DFT (r2SCAN) gives Ba$_2$Pt$_3$ZnSn$_4$ (P$\bar{4}$m2) a heat of formation of -0.77 eV atom⁻¹. DFT (r2SCAN) predicts that V$_4$Mo$_3$Ru (Pmmm) has an imaginary part of the interband dielectric function at 0.5 eV of 65, an imaginary part of the interband dielectric function at 0.75 eV of 45, an imaginary part of the interband dielectric function at 1 eV of 48, an imaginary part of the interband dielectric function at 1.25 eV of 44, an imaginary part of the interband dielectric function at 1.5 eV of 36 and an imaginary part of the interband dielectric function at 2 eV of 32. DFT (r2SCAN) predicts that CsLiBaP2O7 (P21/c) has a conduction-band effective mass of 0.52 m_e. DFT (r2SCAN) predicts that YPd$_2$In$_2$ (P2$_1$/m) has a mean Y Bader volume of 16.1 Å^3, a mean Pd Bader volume of 22.7 Å^3 and a mean In Bader volume of 22.5 Å^3. DFT (r2SCAN) predicts that V$_6$CrFe$_2$ (P$\bar{3}$m1) has an average volume per atom of 12.6 Å3/atom. DFT (r2SCAN) gives Sr$_4$AgAu$_2$ (Cm) an average volume per atom of 34.2 Å3/atom. r²SCAN+U gives Cu$_6$FeO$_8$ (Fm$\bar{3}$m) an average volume per atom of 12.4 Å3/atom. DFT (LDA) predicts that WTaC$_2$ (P$\bar{3}$m1) has an average volume per atom of 10.5 Å3/atom. DFT (r2SCAN) predicts that Eu$_3$OsO$_7$ (Cmcm) has an average volume per atom of 13.4 Å3/atom. When it is measured, the volume is 13.43 Å³/atom (diffraction). r²SCAN+rVV10 predicts that amorphous silicon-oxygen (92 at.% Si and 8 at.% O, 2.261 g/cc) (remark: a learned potential made the glass) has an ion-clamped dielectric constant of 14.8 and an ε$_s$ of 16.2. r²SCAN+rVV10 gives Cs$_2$ZnBr$_4$ (P2$_1$/m) an E_above_hull of 0.0 meV atom⁻¹, a cohesive energy E$_c$ of 2.99 eV atom⁻¹ and a ρ of 4.19 g cm⁻³. r²SCAN+rVV10 with HSE06 band edges predicts that As on Se's site in La4N2Se3 (C2/c) (site 8f at 0.12 0.13 0.54) has a luminescence band width at 300 K for capture of an electron by the defect with charge 0 of 0.38 eV. DFT (LDA) predicts that Hf2NbTe6 (P-31m) has a calculated E$_{gap}$ of 0.00 eV. r²SCAN+rVV10 predicts that TlAgI$_2$ (I4/mcm) has a compression modulus of 25 GPa. GLLB-SC gives HgZn$_2$S$_2$Se (Imm2) a calculated E$_{gap}$ of 1.38 eV. MACE-MPA-0 (machine-learned potential) gives ZrNbCO (P4/mmm) a heat of formation of -1.51 eV atom⁻¹. HSE06+D3 gives Ruddlesden-Popper Sr$_2$TiO$_4$ a calculated E$_g$ (direct) of 3.79 eV. HSE06 + SOC predicts that Ba$_2$SrIn$_2$As$_4$ (C2/m) has an intrinsic S(600 K) along the σ$_{max}$ axis of -704 μV K⁻¹, an intrinsic S(900 K) along the σ$_{max}$ axis of -503 μV K⁻¹, a zero-doping Seebeck coefficient at 600 K in the second most conductive principal direction of 415 μV K⁻¹, a zero-doping Seebeck coefficient at 900 K in the second most conductive principal direction of 366 μV K⁻¹, an intrinsic S at T = 600 K along the principal axis with the smallest σ of 50 μV K⁻¹ and an intrinsic S at T = 900 K along the principal axis with the smallest σ of 30 μV K⁻¹. DFT (LDA) gives MgCuInTe$_3$ (Cm) an average volume per atom of 29.7 Å3/atom. DFT (r2SCAN) predicts that K4ReO4 (C2/m) has a ΔE to next VB (same spin) of 2.02 eV. optB88-vdW predicts that infinite-layer LaNiO$_2$ has a heat of formation of -2.43 eV atom⁻¹. r²SCAN+rVV10 gives TlSmSiSe$_4$ (P2$_1$/m) a heat of formation of -1.16 eV atom⁻¹. r²SCAN+rVV10 gives K2TiI2Cl4 (I4/mmm) a main component V$_{zz}$ of the EFG tensor at Cl of 6.56 ×10²¹ V/m², an EFG asymmetry (Cl) of 0.40, a Cl quadrupolar coupling constant C$_Q$ (absolute value) of 13.0 MHz and a frequency of the uppermost Cl NQR line of 6.64 MHz. MACE-MPA-0 (machine-learned potential) gives TaRu$_2$Pt (I$\bar{4}$m2) a heat of formation of -0.37 eV atom⁻¹. hybrid DFT (HSE06) gives the (001) face of ordered CuAlTe$_{0.5}$Se$_{1.5}$ (C2) (Cu termination above Te, from the bulk band edges) a conduction band minimum below the vacuum level of 3.52 eV. PET-OMat-S (machine-learned potential) gives Nb4Re (I4/m) an average volume per atom of 17.5 Å3/atom. GW (G0W0@r²SCAN) predicts that two-layer pseudowollastonite (CaSiO$_3$) (C2/c) (biaxially strained by -1% in the (001) plane) has a calculated lowest direct bandgap of 7.479 eV. r²SCANh gives TbSnO$_3$Cl (C2/m) (remark: 4f levels left out) a calculated E$_{gap}$ of 4.93 eV. r²SCAN+rVV10 gives Rb$_2$O(110) on top of Sr$_4$As$_2$O(001), coincidence cell 3 a work of separation of 0.860 J m⁻², a closest atomic contact across the interface of 2.26 angstrom and an interface dipole barrier of -1.92 eV. r²SCAN+rVV10 gives C4H10Cl3N2O2U (P-1) a heat of formation of -0.74 eV atom⁻¹. HSE06+D3 predicts that SO2 (P212121) (+4.5% shear strain between [001] and [010]) has a lowest optical-branch frequency at the BZ center (negative for an imaginary mode) of 46.28 cm-1. DFT (r2SCAN) gives ErAuPb (F-43m) a N(E$_F$) with SOC of 0.06 per eV per atom.